First-principles data

formula	space group	theory	average volume per atom [Å³/atom]	measured
orthorhombic V12Rh3Ga	Pmmm, #47	r2SCAN	13.4	-
SrNiIr2Ga4	R-3m	r2SCAN	17.5	-
CeNiSn	Pnma	r2SCAN	21.6	volume = 21.77 Å³/atom (diffraction)
C18H14N4O2S	P-1	r2SCAN+rVV10	9.9	-
Ca2NbN3	C2/c	r2SCAN	15.4	-
orthorhombic Ag2GeSiSe4	Fmm2, #42	r2SCAN	24.9	-
tetragonal Fe8Ga	I4/mmm, #139	r2SCAN	12.0	-
tetragonal AcNbO4	I41/a, #88	r2SCAN	15.3	-